LaZn2Ge2 (I4/mmm, No. 139) by r2SCAN => states at the Fermi level per eV per atom of its element (La 5d) 0.67, states at the Fermi level per eV per atom of its element (La 4f) 0.14, states at the Fermi level per eV per atom of its element (Zn 3d) 0.015, states at the Fermi level per eV per atom of its element (Ge 4s) 0.056, states at the Fermi level per eV per atom of its element (Ge 4p) 0.35
Ca3Ni6Zn2 (Im-3m, No. 229) by r2SCAN => wavelength (dip in reflectance) 470 nm, reflectance (dip in reflectance) 56 %
MgMnV2O6 (Cm, No. 8) by r2SCAN+U => electron mass (at 14° from the normal to the ab plane) 5.9 m_e, electron mass (at 14° from a) 7.3 m_e, electron mass (along b) 17 m_e
Mg2PtCu (Fm-3m, No. 225) by r2SCAN => volume 15.3 Å³ per atom
trigonal germanium dioxide (10-10) on tetragonal tin dioxide (101) by r2SCAN+rVV10 => shortest distance across 1.81 Å, interface dipole 2.01 eV
Ti4Mo2Si5 (Ibam, No. 72) by r2SCAN => field gradient Vzz (Mo) -7.36 ×10²¹ V/m², field gradient's asymmetry (Mo) 0.91, quadrupole coupling size (Mo) 3.91 MHz, highest NQR line (Mo) 1.05 MHz
Ba3Sr4O7 (Immm, No. 71), hole-type charge carriers by r2SCAN + SOC => Seebeck coefficient at 600 K (doping 1e+18 per cm³) 760 μV/K, Seebeck coefficient at 600 K (doping 1e+19 per cm³) 562 μV/K, Seebeck coefficient at 600 K (doping 1e+20 per cm³) 368 μV/K, Seebeck coefficient at 600 K (doping 1e+21 per cm³) 196 μV/K
Ba3Sb4Se9 (P21/c, No. 14) by r2SCAN+rVV10 shifted to the HSE06 gap => computed onset above band gap 0.08 eV, onset of direct absorption at 10 per μm 2.14 eV, direct absorption at 589 nm 8.0 per μm, efficiency of an ideal solar cell 0.5 μm thick by direct absorption 26.3 %
YCoAl (P-62m, No. 189) by r2SCAN => mean Bader charge (Y) 1.51 e, mean Bader charge (Co) -2.07 e, mean Bader charge (Al) 0.56 e
α-silicon nitride, P_N, site 6c at 0.0 0.69 0.04, in the growth that favours it most by r2SCAN with HSE06 band edges => formation energy with Fermi level in mid gap 3.07 eV
Rb2AgBr2Cl2 (Pmm2, No. 25) by r2SCAN+rVV10 => field gradient Vzz (Cl) 13.3 ×10²¹ V/m², field gradient's asymmetry (Cl) 0.17, quadrupole coupling size (Cl) 26.3 MHz, highest NQR line (Cl) 13.2 MHz
Cs2VCl4Br2 (I4/mmm, No. 139), (100) face, 11.0 Å film by HSE12s => surface electron affinity 5.31 eV
2H-molybdenum diselenide, Se 3d5/2 photoelectron line by HSE06 => binding energy from the valence band top 53.25 eV
Pd4Pb (R-3m) by r2SCAN => net moment 0.00 μB per atom
millerite (nickel(II) sulfide) (R3m, No. 160) by r2SCAN => bulk modulus 74 GPa [measured: bulk modulus = 111 GPa (single crystal, single-crystal X-ray diffraction to 34.7 GPa)]
La3HfPd12 (P4/mmm) by r2SCAN => permittivity at 633 nm (ε1) 27, permittivity at 633 nm (ε2) 20
TiPo (P63/mmc, No. 194) by r2SCAN => sizes of spin moments (with spin-orbit coupling, Ti) 1.58 μB
MgHgZn2Se4 (I-4) by r2SCAN+rVV10 => density 5.62 g/cm³, energy above competing phases 22 meV/atom, cohesive energy 2.91 eV/atom
post-perovskite calcium stannate by r2SCAN => Frohlich coupling (hole) 5.5, Frohlich coupling (electron) 1.5
CuAuInAlTe4 (I-4, No. 82) by PET-OMat-S (machine-learned potential) => shear modulus (Hill average) 17.37 GPa, Young's modulus (Hill average) 46.17 GPa, highest zone-centre vibration of the computed cell 297.2 cm⁻¹, energy of mixing from Cu2InAlTe4 and Au2InAlTe4 in the I-42m structure -1.002 meV/atom, Poisson's ratio (Hill average) 0.329, longitudinal speed of sound in a polycrystal 3.343 km/s
Al2C (P63/mmc, No. 194) by TM => volume 12.9 Å³ per atom
Tl3BiPa2O9 (P-3m1, No. 164) by r2SCAN shifted to the HSE06 gap => refractive index at 589 nm (across c) 2.72, refractive index at 589 nm (along c) 2.68
neodymium oxysulfide (P-3m1, No. 164) by r2SCAN => electron density of states mass 1.0 m_e, effective density of conduction states at 300 K 2.7e+19 per cm³, distance to the next conduction band 2.07 eV, hole mass 1.3 m_e, hole density of states mass 2.8 m_e, effective density of valence states at 300 K 1.2e+20 per cm³
Sc6SbSe4 (Cmcm, No. 63), (130) face by r2SCAN => surface energy 0.61 J/m²
ErPS4 (I41/acd) by r2SCAN => electrons per atom (filled shells, Er 5d) 1.7, electrons per atom (filled shells, P 3p) 2.8, electrons per atom (filled shells, S 3p) 4.6, band centre from the valence band top (filled shells, S 3p) -2.37 eV
TbIr2B2 (Fddd, No. 70) by r2SCAN => states at Fermi level with spin-orbit coupling 0.40 per eV per atom
RbLiCl2 (P4/nmm, No. 129) by r2SCAN+D3(BJ) => mean electron mass 0.43 electron masses
Mg2PtSn (P63/mmc, No. 194) by HSE06 => lowest optical phonon at the zone centre (negative if imaginary) 55.51 cm⁻¹
URh2Ge2 (I4/mmm, No. 139) by PBEsol+SOC => density of states within about 0.4 eV of the Fermi level 1.372 states/eV per atom, largest spin moment on one atom 1.586 μB, largest orbital moment on one atom, in size 2.647 μB
Hf3As (C2/c, No. 15) by r2SCAN => unscreened plasma energy of free electrons 1.70 eV, least unscreened plasma energy over polarisations 1.21 eV, lowest plasmon 19.02 eV, sunlight absorbed by an opaque piece 45 %, daylight through a 10 nm film 25 %, width of hyperbolic range 0.00 eV
TaW4S8Se2 (Cm, No. 8) by r2SCAN+D3(BJ)-ATM => energy of formation -0.97 eV per atom
CaAg4P2 (Cmmm, No. 65), -1.6% biaxial strain in the (001) plane by PET-MAD-S 1.6 (machine-learned potential) => energy relative to the unstrained cell 3.616 meV/atom, mean in-plane stress, positive in tension -2.034 GPa